PBE0 gives a pair made of substitutional sodium on the magnesium site and an interstitial hydrogen atom in MgO an E(2−/0) - E$_{VBM}$ of 5.79 eV.
DFT-r2SCAN predicts that the (101) surface of MgVO3 in P-1 (on: anion) has an energy of adsorption E$_{ad}$ of H bound to an anion of -0.28 eV.
DFT-HSE06 gives orthorhombic CuPSe in Pmn2$_{1}$, No. 31 an electronic density of states near the Fermi level (within about 0.2 eV) of 0.308 states/eV per atom.
DFT-HSE06 gives non-crystalline Si$_{0.57}$Mg$_{0.43}$O$_{0.903}$N$_{0.445}$ (remark: a learned potential made the glass) a theoretical bandgap with tail states of 4.146 eV.
r²SCAN+rVV10 predicts that monoclinic Ac$_{2}$SmK$_{3}$S$_{6}$ in C2/m, No. 12 has an average QTAIM atomic volume of K of 21.6 Å^3, an average QTAIM atomic volume of Sm of 18.5 Å^3, an average QTAIM atomic volume of Ac of 24.8 Å^3 and an average QTAIM atomic volume of S of 36.6 Å^3.
PET-OMAD-S (machine-learned potential) predicts that Ge5Si7C4 in Pm (at 10 GPa) has an atomic volume of 14.3 Å^3/atom.
DFT-PBEsol gives rhombohedral GaBP$_{2}$ in R3m, No. 160 (+2% biaxial strain in the (0001) plane) a lowest optical phonon frequency at Γ (imaginary shown as negative) of 124.5 cm-1, a directionally averaged lattice thermal conductivity κ$_{L}$ at room temperature of 37.95 W m⁻¹ K⁻¹, a lattice thermal conductivity κ$_{⊥}$ (normal to c) at room temperature of 37.56 W m⁻¹ K⁻¹, a κ$_{ph}$ ∥ c at room temperature of 38.74 W m⁻¹ K⁻¹ and an average lattice thermal conductivity of the isotopically pure crystal at room temperature of 40.63 W m⁻¹ K⁻¹.
r²SCAN+rVV10 gives a neutral bromine-site vacancy in monoclinic TaTlOBr$_{2}$Cl$_{2}$ in C2, No. 5 (Br-rich) a formation energy without structural relaxation of 3.41 eV.
r²SCAN+rVV10 gives a SrCaSi(100)/ZnF$_{2}$(100) junction a work of separation per unit area of 2.16 J/m^2, a shortest nearest-neighbour distance across the interface of 2.17 angstrom and an interface dipole Δ of -2.37 eV.
rev-vdW-DF2 gives triclinic Nb$_{4}$AgNaBr$_{4}$F$_{24}$ in P$\bar{1}$, No. 2 a ρ of 3.55 g/cm3 and a ΔE vs. competing phases of 32 meV/atom.
r²SCAN+rVV10 with HSE06 band edges predicts that substitutional sulfur on the chlorine site in cubic Cs$_{2}$GeCl$_{6}$ in Fm$\bar{3}$m, No. 225 (in the growth that favours it most) has a formation energy for E$_{F}$ in the middle of the band gap of 1.41 eV.
DFT-r2SCAN predicts that trigonal LaF$_{3}$ (at 300 K) has a lattice thermal conductivity κ$_{L}$ in the a direction of 1.4 W m⁻¹ K⁻¹, a phonon thermal conductivity along b of 1.4 W m⁻¹ K⁻¹ and a κ$_{L}$ along c of 1.6 W m⁻¹ K⁻¹. As measured, it has a thermal conductivity of 5.4 W/(m K) (hexagonal, 250 K) and a thermal conductivity of 5.1 W/(m K) (single crystal, along c).
r²SCAN+rVV10 gives BaMg5Sb4 in P-3m1 a minimum Mg–Sb interatomic distance of 2.84 angstrom and a minimum Ba–Sb interatomic distance of 3.49 angstrom.
DFT-r2SCAN predicts that orthorhombic Ir$_{3}$La$_{3}$Si$_{7}$ in Amm2, No. 38 has a resistivity–mean free path product along the worst axis of 59.6 ×10⁻¹⁶ Ω m².
r²SCAN+U+rVV10 predicts that monoclinic MnCsICl$_{6}$ in C2, No. 5 has a Cs 5p electron count per atom (filled states) of 6.0, a Cs 5p-band center vs. VBM (occupied states) of -6.50 eV, a Mn 3d electron count per atom (filled states) of 5.1, a Mn 3d-band center vs. VBM (occupied states) of -3.49 eV, an I 5p electron count per atom (filled states) of 4.3 and an I 5p-band center vs. VBM (occupied states) of -2.56 eV.
r²SCAN+rVV10 predicts that orthorhombic Cs$_{3}$OCl in Pnma, No. 62 has an electron band mass of 0.39 m0.
DD-RSH-CAM predicts that rhombohedral HfCdO$_{3}$ in R$\bar{3}$, No. 148 (on the lattice of CaHfO3) has a theoretical electronic band gap of 5.56 eV.
DFT-HSE06 predicts that C18H14N2O4 in P-1 has a theoretical direct band gap of 4.07 eV and a theoretical band gap including spin-orbit coupling of 4.04 eV.
r²SCAN+rVV10 and r²SCAN predicts that tetragonal Sr$_{4}$SbAsO in I4mm, No. 107 (remark: signs depend on the cell's orientation) has a piezoelectric polarisation per unit strain, e$_{15}$ of 0.00 C m⁻², a piezoelectric polarisation per unit strain, e$_{31}$ of -0.09 C m⁻² and a piezoelectric polarisation per unit strain, e$_{33}$ of 0.74 C m⁻².
DFT-r2SCAN predicts that the (101) surface of orthorhombic Al$_{2}$MnO$_{4}$ in Imma, No. 74 has a surface energy of 1.43 J/m^2.
DFT-r2SCAN gives ringwoodite (Mg$_{2}$SiO$_{4}$) (temperature: 300, grain: 50) a lattice contribution to the c-axis thermal conductivity at room temperature from Boltzmann transport theory at the r2SCAN level of 33.36 W m⁻¹ K⁻¹ and a bulk-normalised phonon thermal conductivity κ$_{ph}$/κ$_{ph}$,bulk at grain size d = 50 nm and T = 300 K (r2SCAN) of 45 %. Experimentally, Mg2SiO4 (forsterite, Pnma) has a thermal conductivity of 3 W/(m K) (ceramic, 298 K).
DFT-r2SCAN gives orthorhombic Ni$_{3}$Co$_{3}$Nb$_{2}$ in Pmmm, No. 47 a local magnetic moment on Nb of -0.15 μB.
DFT-r2SCAN predicts that orthorhombic V$_{2}$SrO$_{6}$ in Pnma, No. 62 has a high-frequency relative permittivity of 4.33, a phonon contribution to the static permittivity of 11.3, a n of 2.08, an optical anisotropy Δn of 0.244, a R (below E$_{g}$) of 0.123 and an electronic contribution to the polarizability of 14.1 Å³ per formula unit.
SevenNet-0 (machine-learned potential) gives orthorhombic TaLaO$_{4}$ in Cmc2$_{1}$, No. 36 an atomic volume of 14.1 Å^3/atom. Experimentally, it has a volume of 13.63 Å³/atom (diffraction).
r²SCAN with HSE06 band edges predicts that substitutional iron on the hafnium site in tetragonal ordered BaHf$_{0.5}$Ti$_{0.5}$O$_{3}$ in P4mm, No. 99 has a PL FWHM (300 K, electron capture, initial charge 0) of 0.77 eV.
r²SCAN+rVV10 predicts that trigonal Cu$_{3}$CsS$_{2}$ in P$\bar{3}$m1, No. 164 has a specific heat at constant volume at 298 K of 0.356 J/(g K).
DFT-r2SCAN predicts that trigonal Pb$_{4}$Si$_{7}$C in P3m1, No. 156 has a ρ of 5.817 g/cm3, a mean distance to the closest neighbouring atom of 2.432 angstrom, a cell parameter a of 4.093 angstrom, a c of 20.41 angstrom and a Pb-site bond distance averaged over the first neighbor shell of 2.593 angstrom.
DFT-r2SCAN gives ScHfNiIr in F-43m an enthalpy of formation of -0.79 eV per atom.
r²SCAN+U gives monoclinic SnFeLi$_{4}$O$_{6}$ in C2, No. 5 a convex hull distance ΔE$_{hull}$ of 25 meV/atom, a ρ of 4.46 g/cm3 and a ΔE$_{f}$ with SOC of -1.970 eV per atom.
DFT-HSE06 predicts that cubic HgNaCs$_{2}$F$_{6}$ in Fm$\bar{3}$m, No. 225 (at 4 GPa) (remark: without LO-TO splitting) has an ω$_{max}$(Γ) of 455 cm-1.
r²SCAN+rVV10 gives a HoAs(100)/SrIn$_{2}$P$_{2}$(0001) junction a shortest nearest-neighbour distance across the interface of 2.67 angstrom and an interface dipole Δ of -0.362 eV.
r²SCAN+D3(BJ)-ATM predicts that LaZrTaO6 in P-31c (on the lattice of LaTiTaO6) (remark: without LO-TO splitting) has an ω$_{max}$(Γ) of 789 cm-1.